Calculated properties

According to GW (G0W0 from r²SCAN), tetragonal KAlTe2 (No. 122) has a computed band gap of 3.59 eV.

At the DFT-HSE06 level, rhombohedral MnV2RuO6 (No. 146) (remark: doubtful) shows a computed band gap of 0.00 eV.

At the DFT-HSE06 level, Cs3Sn3Bi (R3m) shows a computed band gap of 1.27 eV.

At the DFT-HSE06 level, trigonal Bi2Cu3Te3I3 (No. 157) shows a computed band gap of 1.58 eV.

At the DFT-HSE06 level, rhombohedral Ba6V2W2O17 (No. 166) shows a computed band gap of 4.23 eV.

At the r²SCAN+rVV10 level, orthorhombic BaIn2Br4 (No. 59) shows a computed band gap of 1.77 eV.

According to HSE06@PBE, tetragonal Ca3BN3 (No. 123) ((001) plane strained biaxially by -1.2%) has a computed band gap of 1.62 eV.

At the DFT (LDA) level, defect chalcopyrite ZnGa2S4 (keeping the CdGa2S4 lattice) shows a computed band gap of 1.95 eV.

At the DFT-HSE06 level, orthorhombic Sr2SiSe4 (No. 62) shows a computed band gap of 3.44 eV.

Measurements on ThNCl (P4/nmm) find a band gap of 3.79 eV (UV-vis diffuse reflectance). According to DFT-HSE06, tetragonal ThNCl (No. 129) has a computed band gap of 3.58 eV.

When bulk In0.5Al0.25Ga0.25P (alloy, F-43m) is measured, the band gap is 2.25 eV (disordered alloy, at direct-indirect crossover composition). At the PBE0@PBE level, the (010) surface plane of monoclinic ordered In0.5Al0.25Ga0.25P (No. 8) (t_film = 6.1 Å) shows a computed band gap of 1.95 eV.

According to DFT-HSE06, K2BrClF2 (Cmcm) has a computed band gap of 4.55 eV.

At the DFT-PBE level, monoclinic AlIn5NAs5 (No. 6) shows a computed band gap of 0.00 eV.

According to HSE06@PBE, wulfenite (PbMoO4) has a computed band gap of 3.81 eV.

At the DFT-r2SCAN level, orthorhombic HfWO5 (No. 26) shows a computed band gap of 1.26 eV.

When unstrained C (diamond II, Fd-3m) is measured, the band gap is 5.47 eV. At the PBE+D3(BJ) level, diamond (C) (+2% biaxial strain in (001), no Poisson relaxation) shows a computed band gap of 3.67 eV.